Crystal; Symmetry; System; Method; Result; experiment
LiCaAlN₂; P2₁/c; holes in the valence band; r2SCAN+SOC; "Seebeck coefficient at 900 K (doping 1e+18 per cm³) 825 μV/K; Seebeck coefficient at 900 K (doping 1e+19 per cm³) 627 μV/K; Seebeck coefficient at 900 K (doping 1e+20 per cm³) 429 μV/K; Seebeck coefficient at 900 K (doping 1e+21 per cm³) 235 μV/K"; -
CuAl; P2/m; -; DFT (PBEsol); volume 13 Å³ per atom; CuAl (C2/m): volume = 14.03 Å³/atom (diffraction)
La₅YN₆; C2/m; -; DFT (r2SCAN); "energy above hull 36 meV/atom; cohesive energy 5.94 eV/atom; density 6.68 g/cm³"; -
LaPdAl4; Cmcm; -; DFT (r2SCAN); "reflectance (450 nm) 59 %; reflectance (550 nm) 60 %; reflectance (633 nm) 61 %; reflectance (650 nm) 61 %"; -